cubic Ba6Ag16N [Im-3m] was studied in r²SCAN, where its energy above hull equals 16 meV/atom, its cohesive energy equals 2.98 eV/atom, its states at Fermi level equals 0.29 per eV per atom, its unenhanced Sommerfeld coefficient equals 15.9 mJ/(mol K²) and its density equals 7.76 g/cm³. tetragonal TiPt12In3 [P4/mmm] was studied in r²SCAN, where its energy above hull equals 0.0 meV/atom, its cohesive energy equals 5.58 eV/atom, its states at Fermi level equals 0.68 per eV per atom, its unenhanced Sommerfeld coefficient equals 25.6 mJ/(mol K²), its density equals 17.86 g/cm³ and its formation energy with spin-orbit coupling equals -0.551 eV/atom. orthorhombic CoPdZrSi2 [F222] was studied in PBEsol+DMFT, where its electronic heat capacity coefficient γ equals 10.325 mJ/(mol K²). In experiments on BeTe (F-43m), the linear thermal expansion coefficient is 7.66 10⁻⁶/K (zinc blende, 300 K). B3 beryllium telluride (BeTe) was studied in PET-OMAD-S (machine-learned potential), where its mean linear thermal expansion coefficient at 300 K equals 6.987 10⁻⁶/K, its mean Grüneisen parameter at 300 K equals 0.794, its heat capacity at constant pressure at 300 K equals 41.26 J/(mol K) and its entropy at 298.15 K equals 53.28 J/(mol K). tetragonal SrIrFeB2 [I-4m2] was studied in PBEsol+DMFT, where its electronic heat capacity coefficient γ equals 15.510 mJ/(mol K²). Within r²SCAN+rVV10, Tl3Ce3GeSe8 [R-3m] is found to have an energy above hull of 96 meV/atom, a cohesive energy of 4.29 eV/atom, a states at Fermi level of 0.94 per eV per atom, an unenhanced Sommerfeld coefficient of 33.1 mJ/(mol K²), a density of 6.23 g/cm³ and a formation energy with spin-orbit coupling of -1.213 eV/atom. ScCrRh4Ga2 [P4/mmm] was studied in r²SCAN, where its energy above hull equals 0.0 meV/atom, its cohesive energy equals 5.14 eV/atom, its states at Fermi level equals 0.46 per eV per atom, its unenhanced Sommerfeld coefficient equals 8.72 mJ/(mol K²) and its density equals 9.48 g/cm³. orthorhombic Zr2TiPt4Si4 [Immm] (+2.4% uniaxial strain along [010]) was studied in PBEsol+DMFT, where its electronic heat capacity coefficient γ equals 5.97 mJ/(mol K²). trigonal Y2NBrCl [P3m1] was studied in r²SCAN+rVV10, where its energy above hull equals 2 meV/atom, its cohesive energy equals 5.42 eV/atom, its states at Fermi level equals 0.27 per eV per atom, its unenhanced Sommerfeld coefficient equals 3.15 mJ/(mol K²) and its density equals 4.79 g/cm³. Within r²SCAN, rhombohedral Ca2Rh3Pt [R-3m] is found to have an energy above hull of 0.0 meV/atom, a cohesive energy of 4.99 eV/atom, a states at Fermi level of 0.68 per eV per atom, an unenhanced Sommerfeld coefficient of 9.60 mJ/(mol K²), a density of 9.08 g/cm³ and a formation energy with spin-orbit coupling of -0.619 eV/atom. cubic Sc6Ti7Ni16 [Fm-3m] was studied in r²SCAN, where its energy above hull equals 0.0 meV/atom, its cohesive energy equals 4.99 eV/atom, its states at Fermi level equals 0.35 per eV per atom, its unenhanced Sommerfeld coefficient equals 24.4 mJ/(mol K²) and its density equals 6.25 g/cm³. orthorhombic BaSn4Bi [Immm] was studied in r²SCAN, where its energy above hull equals 75 meV/atom, its cohesive energy equals 3.19 eV/atom, its states at Fermi level equals 0.52 per eV per atom, its unenhanced Sommerfeld coefficient equals 7.38 mJ/(mol K²), its density equals 7.12 g/cm³ and its formation energy with spin-orbit coupling equals -0.302 eV/atom. Within PBEsol+DMFT, the (10-10) surface of ZrCoC [P-62m] (10.3 Å film) is found to have an electronic heat capacity coefficient γ of 11.487 mJ/(mol K²). Within ab initio molecular dynamics (r²SCAN, at a learned potential's melting point), rock-salt lanthanum bismuthide (LaBi) is found to have a heat of fusion by ab initio dynamics of 86.2 kJ/mol, a change of volume on melting of 4.1 %, a volume of the crystal at the calculated melting point, by ab initio dynamics of 41.00 Å³ per atom, a density of the melt at the calculated melting point, by ab initio dynamics of 6.77 g/cm³, a mean diffusion coefficient of the melt's atoms at the calculated melting point, by ab initio dynamics of 3.7 10⁻⁵ cm²/s and a density of states at the Fermi level of the melt at the calculated melting point, by ab initio dynamics of 0.76 per eV and atom. Rh2Al2Sn [P-3m1] was studied in PBEsol+DMFT, where its electronic heat capacity coefficient γ equals 5.200 mJ/(mol K²). orthorhombic Ba2Ni3Ga5 [Ibam] was studied in r²SCAN, where its energy above hull equals 154 meV/atom, its cohesive energy equals 3.55 eV/atom, its states at Fermi level equals 0.55 per eV per atom, its unenhanced Sommerfeld coefficient equals 13.0 mJ/(mol K²) and its density equals 6.54 g/cm³. Within r²SCAN, cubic La6Sn2CN [Fm-3m] is found to have an energy above hull of 0.0 meV/atom, a cohesive energy of 5.13 eV/atom, a states at Fermi level of 0.56 per eV per atom, an unenhanced Sommerfeld coefficient of 13.3 mJ/(mol K²), a density of 6.61 g/cm³ and a formation energy with spin-orbit coupling of -0.884 eV/atom. monoclinic Mg2Ag3Zn2 [C2/m] was studied in r²SCAN, where its energy above hull equals 40 meV/atom, its cohesive energy equals 2.25 eV/atom, its states at Fermi level equals 0.25 per eV per atom, its unenhanced Sommerfeld coefficient equals 4.13 mJ/(mol K²) and its density equals 7.11 g/cm³. tetragonal ZrNi15Zn4 [P4/mmm] was studied in r²SCAN, where its energy above hull equals 32 meV/atom, its cohesive energy equals 4.23 eV/atom, its states at Fermi level equals 0.61 per eV per atom, its unenhanced Sommerfeld coefficient equals 28.8 mJ/(mol K²) and its density equals 8.99 g/cm³. tetragonal Ti2PdSn [I4/mmm] was studied in r²SCAN, where its energy above hull equals 5 meV/atom, its cohesive energy equals 4.70 eV/atom, its states at Fermi level equals 0.68 per eV per atom, its unenhanced Sommerfeld coefficient equals 6.36 mJ/(mol K²), its density equals 7.72 g/cm³ and its formation energy with spin-orbit coupling equals -0.521 eV/atom. triclinic Bi2MgTiO6 (bismuth magnesium titanate) [P1] was studied in r²SCAN, where its vibrational entropy (50 K) equals 28 J/(mol K), its vibrational entropy (100 K) equals 73 J/(mol K), its vibrational entropy (200 K) equals 159 J/(mol K), its vibrational entropy (298 K) equals 230 J/(mol K), its vibrational entropy (600 K) equals 382 J/(mol K) and its vibrational entropy (1000 K) equals 504 J/(mol K). rhombohedral LaRhCo2 [R-3m] was studied in PBEsol+DMFT, where its electronic heat capacity coefficient γ equals 51.28 mJ/(mol K²). monoclinic YScSi2O7 [C2] was studied in GGA-PBEsol, where its mean linear thermal expansion coefficient at 300 K equals 1.900 10⁻⁶/K, its mean Grüneisen parameter at 300 K equals 0.354, its heat capacity at constant pressure at 300 K equals 187.4 J/(mol K) and its entropy at 298.15 K equals 175.2 J/(mol K). Within PBEsol+DMFT, tetragonal MoCu [P4/mmm] is found to have an electronic heat capacity coefficient γ of 3.626 mJ/(mol K²). tetragonal Y2CrPt4Ge3 [P-4m2] was studied in r²SCAN, where its energy above hull equals 57 meV/atom, its cohesive energy equals 5.49 eV/atom, its states at Fermi level equals 0.61 per eV per atom, its unenhanced Sommerfeld coefficient equals 14.3 mJ/(mol K²), its density equals 11.12 g/cm³ and its formation energy with spin-orbit coupling equals -0.869 eV/atom. Within r²SCAN, monoclinic Cu2C2N3H2Br2 [C2/c] is found to have an isochoric heat capacity (50 K) of 59 J/(mol K), an isochoric heat capacity (100 K) of 102 J/(mol K), an isochoric heat capacity (200 K) of 138 J/(mol K), an isochoric heat capacity (298 K) of 161 J/(mol K), an isochoric heat capacity (600 K) of 211 J/(mol K) and an isochoric heat capacity (1000 K) of 240 J/(mol K). As measured, Gd2C3 (I-43d) has a density of 8.024 g/cm³ (X-ray). Pu2C3-type gadolinium sesquicarbide (Gd2C3) was studied in r²SCAN, where its energy above hull equals 23 meV/atom, its cohesive energy equals 6.52 eV/atom, its states at Fermi level equals 0.13 per eV per atom, its unenhanced Sommerfeld coefficient equals 1.50 mJ/(mol K²) and its density equals 8.02 g/cm³. tetragonal Sc4MgRu5 [P4/mmm] was studied in r²SCAN, where its energy above hull equals 82 meV/atom, its cohesive energy equals 5.32 eV/atom, its states at Fermi level equals 0.91 per eV per atom, its unenhanced Sommerfeld coefficient equals 21.4 mJ/(mol K²) and its density equals 7.34 g/cm³. In the lab, HgS (P3221) shows a standard entropy of 82.4 J/(mol K) (298.15 K, evaluated compilation). Within GGA-PBEsol, alpha-mercury sulfide (HgS) is found to have an entropy at 298.15 K of 86.40 J/(mol K). Within r²SCAN, BaIn2Al2 [P4/nmm] is found to have an energy above hull of 18 meV/atom, a cohesive energy of 3.18 eV/atom, a states at Fermi level of 0.22 per eV per atom, an unenhanced Sommerfeld coefficient of 2.60 mJ/(mol K²) and a density of 5.24 g/cm³. Ni2CuAl [P4/mmm] was studied in PET-OMAD-S (machine-learned potential), where its lowest optical phonon at the zone centre (negative if imaginary) equals 182.6 cm⁻¹, its mean linear thermal expansion coefficient at 300 K equals 14.36 10⁻⁶/K, its mean Grüneisen parameter at 300 K equals 2.201, its heat capacity at constant pressure at 300 K equals 93.12 J/(mol K) and its entropy at 298.15 K equals 106.48 J/(mol K). Within r²SCAN, La2ThS5 [Pnma] is found to have a vibrational entropy (50 K) of 28.0 J/(mol K), a vibrational entropy (100 K) of 88.8 J/(mol K), a vibrational entropy (200 K) of 192.0 J/(mol K), a vibrational entropy (298 K) of 264.0 J/(mol K), a vibrational entropy (600 K) of 398.4 J/(mol K) and a vibrational entropy (1000 K) of 499.2 J/(mol K).